Computed values

[WC] BaZnCu2P2 in P-3m1 (remark: doubtful: it includes the strain energy of another functional's geometry): E_form = -0.45 eV per atom
[r2SCAN+rVV10] RbNpSeS in R3m: E_form = -1.84 eV per atom
[r2SCAN] NiRh2In3 in P-3m1: E_form = -0.36 eV per atom
[PBEsol] CsLiCdS2 in P3m1: E_form = -1.06 eV per atom
[r2SCAN+rVV10] CoRuWTe6 in P-1: E_form = -0.18 eV per atom
[HSE06] ordered SnS0.25Se0.75 in Pmmm: E_form = -0.38 eV per atom
[SevenNet-l3i5 (machine-learned potential)] CaZrGeO5 in P-1: E_form = -2.71 eV per atom
[r2SCAN] PrGdZn2As2O2 in P4mm: E_form = -1.99 eV per atom
[r2SCAN] Ti6CSe2 in C2/m: E_form = -0.86 eV per atom
[r2SCAN+D4] RbBeCl3 in Cmc2_1: E_form = -1.99 eV per atom
[r2SCAN+rVV10] Ge2Te2Se in Cmc2_1: E_form = -0.05 eV per atom
[r2SCAN] YTiSb in P4/nmm: E_form = -0.88 eV per atom
[PBEsol] Zr2WGe2Si4 in C222: E_form = -0.50 eV per atom
[r2SCAN] SrCaGa2Sn2 in P63/mmc: E_form = -0.59 eV per atom
[r2SCAN] ordered Zr1.5Ti0.5PbN in P3m1: E_form = -1.08 eV per atom
[r2SCAN] CsBa2Al2F11 in I4/mmm: E_form = -3.96 eV per atom
[r2SCAN] Ga2HfO5 in P6_3/mmc: E_form = -2.44 eV per atom
[PBEsol] MnNi12Sb3 in P4/mmm: E_form = -0.15 eV per atom
[r2SCAN] Pd14PtCu in Amm2: E_form = -0.01 eV per atom
[MS1] PbCd2Se3 in Imm2: E_form = -0.49 eV per atom
[r2SCAN+rVV10] Ta3Se2 in Aem2: E_form = -0.62 eV per atom
[PET-MAD (a learned potential that was trained on r2SCAN), at its own relaxed structure and not DFT's] K2S in Fm-3m: E_form = -1.28 eV per atom [expt.: formation enthalpy = -380.6 kJ/mol (powder, 298.15 K, National Bureau of Standards selected value from evaluated thermochemical measurements)]
[HSE06] Ca2CeIr in Cmcm (remark: doubtful: the reference from which the result counts may be unsound): E_form = -0.56 eV per atom
[r2SCAN+rVV10] Cs2Sb4S7 in P21/c: E_form = -0.69 eV per atom
[r2SCAN+rVV10] RaPb3Br8 in Pm-3m: E_form = -1.36 eV per atom
[r2SCAN] Ca2PbAlF9 in P-1: E_form = -3.76 eV per atom
[r2SCAN+U] Co3Mn3Nb2O16 in P1: E_form = -1.85 eV per atom
[r2SCAN] La3Ga2Al9 in Immm: E_form = -0.42 eV per atom
[r2SCAN] V3W in Pm-3n: E_form = 0.06 eV per atom
[PET-OMat-S (machine-learned potential)] LiAu5Al in P4/mmm: E_form = -0.37 eV per atom
[r2SCAN+D4] Al2SbAs in Cmmm, 3 + 3 superlattice: E_form = -0.31 eV per atom
[LAK] La2AgAu in R3m: E_form = -0.44 eV per atom